Calculations on orthorhombic AlOCl (Pca2_1, orthorhombic) with r2SCAN+rVV10 yield a volume per atom of 18 Å³ per atom. In experiments on AlOCl (Pmmn), the volume is 16.71 Å³/atom (diffraction).

Calculations on cubic ZnGa2Se4 (Fd-3m, cubic) with hybrid DFT (HSE06) yield a volume per atom of 22 Å³ per atom.

Calculations on tetragonal KZn4P2As (P4/mmm, tetragonal) with hybrid DFT (HSE06) yield a volume per atom of 21 Å³ per atom.

With rVV10, we obtain for monoclinic C12H8AuN5O3 (C2, monoclinic) a volume per atom of 11 Å³ per atom.

Calculations on tetragonal Ca2Y4Pt5Au (I4/mmm, tetragonal) with PET-MAD-S 1.6 (machine-learned potential) yield a volume per atom of 22 Å³ per atom.

With OFR2, we obtain for InAl2 (R-3m) a volume per atom of 23 Å³ per atom.

With DFT (r2SCAN), we obtain for trigonal Rh2AlSi2 (P-3m1, trigonal) a volume per atom of 14 Å³ per atom.

With DFT (LDA), we obtain for cubic Co7Sn (Fm-3m, cubic) (uniaxial strain ∥ [110]: +2.4%) a volume per atom of 11 Å³ per atom.

Calculations on orthorhombic CoNiFe (Imm2, orthorhombic) with DFT (r2SCAN) yield a volume per atom of 11 Å³ per atom.

With r2SCAN+D3(BJ), we obtain for Bi3SbSe2Te4 (Pm) a volume per atom of 32 Å³ per atom.

Calculations on La4NiPt3Sn2 (Cm) (+2% biaxial strain in the (010) plane) with DFT (r2SCAN) yield a volume per atom of 25 Å³ per atom.

With r2SCAN+rVV10, we obtain for triclinic AsTeS5 (P1, triclinic) a volume per atom of 29 Å³ per atom.